[DFT-r2SCAN] bismuth titanium oxide (BiTiO3) in R-3c (remark: doubtful: it includes the strain energy of another functional's geometry): heat of formation = -2.2 eV per atom
[r²SCAN+rVV10] EuGeLi2S4 in I-42m: heat of formation = -1.4 eV per atom
[DFT-PBEsol] RbAuH2 in P63/mmc: heat of formation = -0.2 eV per atom
[DFT-r2SCAN] neodymium oxytelluride in I4/mmm: heat of formation = -3.2 eV per atom
[r²SCAN+U] manganese ruthenium chloride (MnRuCl6) in R-3: heat of formation = -1.0 eV per atom
[DFT-HSE06] La4N2S3 in Pnnm: heat of formation = -2.1 eV per atom
[HSE06+D3] BaHI in P4/nmm: heat of formation = -1.5 eV per atom
[r²SCAN+rVV10] BeFH in P-1: heat of formation = -1.8 eV per atom
[DFT-r2SCAN] CdO in Fm-3m: heat of formation = -1.3 eV per atom; vs experimental value: formation enthalpy = -258.35 kJ/mol (monteponite)
[DFT-r2SCAN] Y-Pd-In compound YPd2In in Fm-3m: heat of formation = -0.9 eV per atom
[DFT-PBEsol] Li-Al compound LiAl7 in P4/mmm: heat of formation = 0.0 eV per atom
[DFT-PBEsol] AlB2N2P in P3m1: heat of formation = -0.7 eV per atom
[DFT-PBE] antimony thiophosphate in I41: heat of formation = -0.2 eV per atom
[DFT-PBEsol] Hg-In compound HgIn3 in Pm-3m: heat of formation = 0.0 eV per atom
[DFT-r2SCAN] titanium(III) phosphide in P-6m2: heat of formation = -1.1 eV per atom; vs experimental value: TiP (hexagonal, P63/mmc): formation enthalpy = -283 kJ/mol (298 K)
[DFT-r2SCAN] FePS in Fdd2: heat of formation = -0.5 eV per atom
[DFT-r2SCAN] rubidium hexafluorohafnate(IV) in P-3m1: heat of formation = -3.7 eV per atom
[DFT (LDA)] D022 vanadium trialuminide: heat of formation = -0.3 eV per atom; vs experimental value: formation enthalpy = -111 kJ/mol, or -0.288 eV per atom (at 298 K, by calorimetry)
[DFT-PBEsol] BeSTe4 in I-4: heat of formation = 0.1 eV per atom
[DFT-r2SCAN] Li-Re-Ir-Zn compound LiReIr4Zn2 in P-6m2: heat of formation = -0.2 eV per atom
[DFT-r2SCAN] rubidium copper silicide (RbCu2Si) in P-6m2: heat of formation = 0.0 eV per atom
[HSEsol] cesium sodium bismuth oxide (Cs2NaBiO3) in R3m: heat of formation = -1.3 eV per atom
[DFT-HSE06] lead(II) titanate in Amm2: heat of formation = -2.4 eV per atom; vs experimental value: PbTiO3 (P4mm): formation enthalpy = -1191 kJ/mol (single crystal, 298 K, Knudsen effusion mass spectrometry with DSC heat capacities)
[DFT-r2SCAN] BeAuF3 in I212121: heat of formation = -2.3 eV per atom
[DFT-r2SCAN] BGeO5Sc in C2/c: heat of formation = -2.7 eV per atom
[DFT-r2SCAN] titanium hydride (Ti4H3) in P-43m: heat of formation = -0.3 eV per atom
[DFT-HSE06] H2Mg2Te in P-3m1: heat of formation = -0.4 eV per atom
[DFT-r2SCAN] BKO6Si2 in R3: heat of formation = -2.8 eV per atom
[r²SCAN+rVV10] Co3O4 in Fd-3m: heat of formation = -1.4 eV per atom; vs experimental value: formation enthalpy = -210 kcal/mol, or -1.3 eV/atom (spinel, 298 K)
[rev-vdW-DF2] SnGeSe4 in P2/m, sheet, 1 layer: heat of formation = -0.1 eV per atom
[r²SCAN+rVV10] cadmium zinc sulfide (CdZn3S4) in P-43m: heat of formation = -0.9 eV per atom
[DFT (LDA)] InO7ScSi2 in C2: heat of formation = -3.0 eV per atom